[PBEsol] La3AgSiSe7 [P63], S substituting for Se (site 1 of 3), 1 in 28: substitutional energy = -0.32 eV
[r2SCAN] Ca3Ru2Ge4 [#12]: unscreened Drude plasma energy = 2.79 eV, lowest bare plasma energy over all polarisations = 1.81 eV, energy of the lowest-lying plasmon = 15.31 eV, fraction of incident sunlight absorbed by an opaque specimen = 50 %, T_lum (film thickness 10 nm) = 33 %, spectral extent of optical hyperbolicity = 0.00 eV
[r2SCAN] a-AlSiYScOx (Al:Si:Y:Sc = 56:32:7:5) (remark: a learned potential made the glass): theoretical band gap including tail states = 4.429 eV
[r²SCAN+rVV10] hexagonal Co(10-10)/anti-ThCr2Si2-type Gd2BiO2(001) interface: separation work = 3.11 J m-2, shortest distance across the interface = 2.93 Å, CPD = 0.878 eV
[HSE06+D3] LaFCl2 [P63/mmc], +0.8% biaxial strain in the (0001) plane (remark: doubtful: two programs disagree under rev-vdW-DF2): theoretical bandgap = 6.02 eV
[r²SCAN+rVV10] Ba5Ti2As6 [#55]: nearest-neighbour Ti–As distance = 2.41 Å, nearest-neighbour Ba–As distance = 3.21 Å
[LDA] Pb2Cd2S3Se [#166]: minimum optical phonon frequency ω_min at the Γ point (imaginary modes negative) = 50.45 1/cm
[r²SCAN and r²SCAN+rVV10] CdBeTe2 [#26]: electronic dielectric constant = 7.23, ionic contribution to the dielectric constant = 2.39, optical index n = 2.69, birefringence magnitude = 0.071, below-gap reflectance = 0.210, αel = 18.0 Å³ per formula unit
[PBEsol] KCdCO3Cl [#187]: volume = 16.1 Å³ per atom
[r²SCAN + spin-orbit coupling] YAlS3 [#62], p-type transport: highest power factor normalised by the relaxation time at room temperature with a Seebeck coefficient of magnitude no less than 100 microvolts per K = 5.9 ×10¹⁰ W/(m K² s)
[r2SCAN] GaAlTe3 [#36]: volumetric mass density = 4.94 g cm⁻³, decomposition energy (negative if stable) = 49 meV atom⁻¹, cohesive energy (E_coh) = 3.08 eV per atom
[a Pourbaix diagram (r²SCAN+rVV10, with tabulated energies of ions and oxides)] Zn2TeSe [#160], pH: 7: aqueous decomposition free energy ΔG_pbx at 1.23 V and pH 7 = 2.78 eV per atom, proportion of atoms other than O and H forming aqueous or gaseous species at 1.23 V and pH 7 = 33 %, volume ratio of oxygen-containing solid products to the parent phase at pH 7 and 1.23 V = 0.7
[r2SCAN] Ti2Nb2Mo3 [#12]: ε1 at 633 nm = -4.3, imaginary part of the dielectric function at 633 nm = 28
[PET-MAD-S 1.6 (machine-learned potential)] AgCuZnSiTe4 [#82]: volume = 28.3 Å³ per atom
[mTASK] CsTcF6 [#166] (remark: doubtful: a missing or small moment may come from starting with too little spin, or none): D(E) averaged from about 0.2 eV below to about 0.2 eV above EF = 2.053 states/eV per atom
[r2SCAN] Pd6Sn2P [#189]: ωp = 4.16 eV, square root of the mean-square Fermi velocity = 7.62 ×10⁵ m/s, ρ·λ = 22.4 ×10⁻¹⁶ Ω m², minimum plasma frequency = 3.85 eV, Drude plasma energy (maximum over directions) = 4.31 eV, resistivity–mean free path product along the best axis = 20.4 ×10⁻¹⁶ Ω m²
[r2SCAN] TiNbVSn [F-43m]: partial DOS of Ti 3d states at EF per eV and Ti atom = 0.20, partial DOS of Nb 4d states at EF per eV and Nb atom = 0.033, partial DOS of V 3d states at EF per eV and V atom = 0.037, partial DOS of Sn 5s states at EF per eV and Sn atom = 0.003, partial DOS of Sn 5p states at EF per eV and Sn atom = 0.011
[HSE06 + spin-orbit coupling] Sr2Sc2O5 [#12], p-type transport: S (600 K, doping 1e+18 cm⁻³) = 752 μV/K, S (600 K, doping 1e+19 cm⁻³) = 553 μV/K, S (600 K, doping 1e+20 cm⁻³) = 357 μV/K, S (600 K, doping 1e+21 cm⁻³) = 174 μV/K
[r²SCAN+rVV10] RbCaPuBr6 [#163]: conduction-band effective mass parallel to the ab plane = 46 m0
[r2SCAN] LuB [#11]: D(E) averaged from about 0.4 eV below to about 0.4 eV above EF = 0.535 states/eV per atom, maximum phonon frequency at Γ (simulation cell) = 940.7 1/cm
[HSE06+BSE] BaPbF6 (barium hexafluoroplumbate(IV)) [#148], +4.5% shear, axes [1-100] and [0001]: binding energy Eb of the lowest-energy direct exciton = 2.105 eV, energy of the first bright exciton = 3.696 eV, refractive index n at 589 nm with electron-hole interaction = 1.732
[r2SCAN] Ba3Y2TcO9 [#164]: Y-site Vzz = -0.58 ×10²¹ V/m², ηQ(Y) = 0.00, Tc-site Vzz = -11.6 ×10²¹ V/m², ηQ(Tc) = 0.00, magnitude of CQ(Tc) = 36.2 MHz, highest-frequency Tc NQR line = 6.03 MHz
[r²SCAN+rVV10] MnO [I-4m2]: shear modulus G = 23 GPa, Young's modulus = 66 GPa [expt.: MnO (Fm-3m): Young's modulus 176 GPa (polycrystal, 298 K); MnO (manganosite, Fm-3m): shear modulus 68.1 GPa (single crystal, 298 K, Hill average from single-crystal moduli)]
[r2SCAN] Y2Co3Al9 [#63]: volumetric mass density = 4.57 g cm⁻³, decomposition energy (negative if stable) = -5 meV atom⁻¹, cohesive energy (E_coh) = 4.44 eV per atom, total DOS at the Fermi energy = 0.41 per eV per atom
[HSE06] In2SiClF5 [I4mm]: theoretical smallest direct band-gap energy Eg,dir = 4.12 eV, theoretical electronic band gap Eg with SOC included = 3.83 eV
[r2SCAN] Ca2CuAu6 [#164]: volume = 19.8 Å³ per atom
[r²SCAN+U] CaVO2 [#166], at T = 300 K: lattice thermal conductivity along the a axis = 33 W m⁻¹ K⁻¹, lattice contribution to the b-axis thermal conductivity = 33 W m⁻¹ K⁻¹, κL along c = 27 W m⁻¹ K⁻¹
[r²SCAN+rVV10] CaScSb [#139]: Sc-site μ_spin magnitude (incl. SOC) = 0.49 μ_B, net μ_spin (SOC) = 0.73 μB per formula unit
[PBEsol] InAl2N3 [P-3m1], at 3 GPa: minimum optical phonon frequency ω_min at the Γ point (imaginary modes negative) = 158.9 1/cm, average lattice thermal conductivity at room temperature = 16.70 W m⁻¹ K⁻¹, κph(300 K) perpendicular to the c axis = 17.89 W m⁻¹ K⁻¹, c-axis κ_lat at room temperature = 14.31 W m⁻¹ K⁻¹, orientation-averaged phonon thermal conductivity at room temperature for isotopically pure material = 16.72 W m⁻¹ K⁻¹
[r2SCAN] Sr5Bi3O12 [#2]: Fermi-level density of states = 0.14 per eV per atom
[r2SCAN] AgHg2Br5 [#8]: non-SOC r2SCAN band gap = 1.25 eV
[r²SCAN+rVV10 with HSE06 band edges] ZnTe (zinc telluride) [#216], zinc-site lithium (Li_{Zn}), at the allowed chemical potentials that minimize its formation energy: defect formation energy with EF halfway between the VBM and CBM = -0.19 eV